We ran DFT-r2SCAN on Ca2NiPdZn in Imm2 and found that its plasma energy (a) is 5.8 eV, its plasma energy (b) is 4.2 eV and its plasma energy (c) is 4.6 eV. We ran r²SCAN+rVV10 on Au3Sn2Bi3 in Cmcm and found that its unscreened plasma energy of free electrons is 4.72 eV, its least unscreened plasma energy over polarisations is 3.52 eV, its lowest plasmon is 11.97 eV, its plasmonic quality −ε1/ε2 at 633 nm is 0.66, its sunlight absorbed by an opaque piece is 26 % and its daylight through a 10 nm film is 14 %. When HfZr₄C₄ in P1̄, No. 2 is calculated with DFT-r2SCAN, the energy above competing phases is -1 meV/atom. We ran DFT-HSE06 on Pt₃Ag₂Cu in P3̄m1, No. 164 and found that its density of states within about 0.2 eV of the Fermi level is 0.311 states/eV per atom, its shear modulus (Hill average) is 63.37 GPa, its Young's modulus (Hill average) is 170.3 GPa, its elastic constant C11 is 323.2 GPa, its elastic constant C12 is 128.6 GPa and its elastic constant C13 is 116.3 GPa. When BaAg in Pnma, No. 62 is calculated with r²SCAN+rVV10, the theoretical band gap is 0.00 eV. When Bi2MoO6 in P42/mnm is calculated with r²SCAN shifted to the HSE06 gap, the refractive index at long wavelengths is 2.92, the electronic permittivity is 8.55, the refractive index at 589 nm is 3.95, the birefringence at long wavelengths is 0.541, the birefringence at 589 nm is 1.166 and the onset of direct absorption at 1 per μm is 1.81 eV. We ran DFT-r2SCAN on Ta3NbIn2C2 in P3m1 and found that its bulk modulus is 183 GPa. When AgIn₅Te₈ in P4̄2m, No. 111 is calculated with r²SCAN and r²SCAN+rVV10, the largest Pockels coefficient is 8.17 pm/V, the largest n3r is 234 pm/V and the largest n3r over the permittivity along the field is 18.7 pm/V. We ran DFT-r2SCAN on Pd₄Pt₅Ge₄ in I4/m, No. 87 and found that its permittivity at 633 nm (ε1) is -1.3 and its permittivity at 633 nm (ε2) is 16. Experimentally, SrCl2 (Fm-3m) has a bulk modulus of 34.3 GPa (195 K, from ultrasonic pulse-echo elastic constants). When strontium chloride in R3̄m, No. 166 is calculated with r²SCAN+D3(BJ), the bulk modulus is 19 GPa. When a gallium atom occupying a zinc lattice site (Ga_Zn) in ZnInGeAs₃ in Cm, No. 8 (on 1 of 6 sublattice sites) is calculated with optPBE-vdW, the density of states within about 0.4 eV of the Fermi level is 0.087 states/eV per atom. We ran DFT-r2SCAN on Na₄RuO₄ in I4/m, No. 87 (remark: the magnetic order is undecided) and found that its net magnetic moment is 0.00 μB/atom.